DFT-HSE06 predicts that K2Pu2O7 (C2/c, No. 15) has a computed smallest direct band-gap energy Eg,dir of 2.08 eV.
DFT-HSE06 gives alpha-chromic oxide a computed smallest direct band-gap energy Eg,dir of 4.59 eV and a mass per unit volume of 5.25 g cm⁻³. When Cr2O3 (R-3c) is measured, the density is 5.18 g/cm³. When Cr2O3 (corundum, R-3c) is measured, the smallest direct gap is 3.2 eV (film, 300 K, UV-Vis-IR absorption).
DFT-HSE06 predicts that BiMn2O6 (P-31m, No. 162) has a computed smallest direct band-gap energy Eg,dir of 1.53 eV and a computed band gap including spin-orbit coupling of 0.94 eV.
DFT-HSE06 predicts that TlFe2AuBr8 (P-1, No. 2) has a computed smallest direct band-gap energy Eg,dir of 2.54 eV and a computed band gap including spin-orbit coupling of 2.46 eV.
DFT-HSE06 predicts that C5H6O7U (P21, No. 4) has a computed smallest direct band-gap energy Eg,dir of 4.52 eV, a computed band gap including spin-orbit coupling of 4.28 eV and a computed minimum direct band gap with spin-orbit coupling of 4.28 eV.
DFT-HSE06 gives CaCrPa2O8 (Cmmm, No. 65) a computed smallest direct band-gap energy Eg,dir of 2.27 eV and a computed band gap including spin-orbit coupling of 2.22 eV.
DFT-HSE06 predicts that Ag2CrO4 (Fddd) has a computed smallest direct band-gap energy Eg,dir of 1.66 eV and a computed band gap including spin-orbit coupling of 1.65 eV. As measured, Ag2CrO4 (phase not stated) has a band gap of 1.8 eV (approximate value).
DFT-HSE06 predicts that VMnRuSi (F-43m, No. 216) has a computed smallest direct band-gap energy Eg,dir of 0.64 eV, a computed band gap including spin-orbit coupling of 0.23 eV and a computed minimum direct band gap with spin-orbit coupling of 0.63 eV.
DFT-HSE06 gives MgScRhO4 (Imma) a computed smallest direct band-gap energy Eg,dir of 2.87 eV and a computed band gap including spin-orbit coupling of 2.88 eV.
DFT-HSE06 predicts that MnAlTeO6 (C2/c, No. 15) has a computed smallest direct band-gap energy Eg,dir of 2.41 eV and a computed band gap including spin-orbit coupling of 2.33 eV.
evGW0 gives CdI2-type zirconium diselenide (on the r2SCAN+rVV10 structure) a computed smallest direct band-gap energy Eg,dir of 2.14 eV. Measurements on it find a smallest direct gap of 1.61 eV.
r2SCAN+rVV10 gives C4H6NiS6 (P21/c, No. 14) a computed smallest direct band-gap energy Eg,dir of 0.99 eV.